Computed values

SrTaNO2 (space group I4cm), neutral N vacancy, 40-atom cell
functional: DD-r²SCANH
remark: doubtful: the moment doesn't fit the electron count, so bands are partly filled on this k-mesh
calculated maximum gap around the Fermi energy: 1.456 eV
calculated occupied-unoccupied gap: 0.000 eV
total spin magnetic moment of the cell: 2 μB
largest on-site spin moment: 0.172 μB
experimental value: undoped SrTaNO2 (I4/mcm): optical gap = 2.1 eV (powder, diffuse reflectance onset)

triclinic Na2ZrGe2O7 (space group P-1, no. 2), N substitutional on O (site 4 of 7), on 1 of 14 sublattice sites
functional: evGW0@r²SCAN
calculated maximum gap around the Fermi energy: 3.810 eV
calculated occupied-unoccupied gap: 3.810 eV

As2Se5 (space group Fdd2)
functional: GW (G₀W₀@r²SCAN)
calculated maximum gap around the Fermi energy: 3.138 eV
calculated occupied-unoccupied gap: 3.138 eV

monoclinic Li5AuO4 (space group C2/m, no. 12)
functional: DD-PBE0
calculated maximum gap around the Fermi energy: 5.014 eV
calculated occupied-unoccupied gap: 5.014 eV

NiC2O4 (space group P21/c)
functional: DD-RSH-CAM
remark: not the ground state; doubtful: the step to a band edge, which was taken from another method's bands, may not hold here
calculated maximum gap around the Fermi energy: 6.460 eV
calculated occupied-unoccupied gap: 6.460 eV

Cd4S3Te (space group Cm), Br substituting for Te, 1 in 4
functional: TASK
calculated maximum gap around the Fermi energy: 1.499 eV
calculated occupied-unoccupied gap: 0.000 eV

trigonal calcium magnesium nitride (CaMg2N2) (space group P-3m1, no. 164)
functional: HSE06 hybrid DFT
calculated maximum gap around the Fermi energy: 3.269 eV
calculated occupied-unoccupied gap: 3.269 eV
experimental value: band gap = 3.2 eV (trigonal P-3m1, powder, 300 K, diffuse reflectance)

orthorhombic silicon diselenide (SiSe2) (space group Ibam, no. 72), Sn substitutional on Si, 6.25% Sn doping
functional: rVV10
remark: doubtful: it relaxed to a cell whose proportions differ from the given one's by over 8%
calculated maximum gap around the Fermi energy: 1.151 eV
calculated occupied-unoccupied gap: 1.151 eV
experimental value: undoped SiSe2 (phase not stated): band gap = 2.4 eV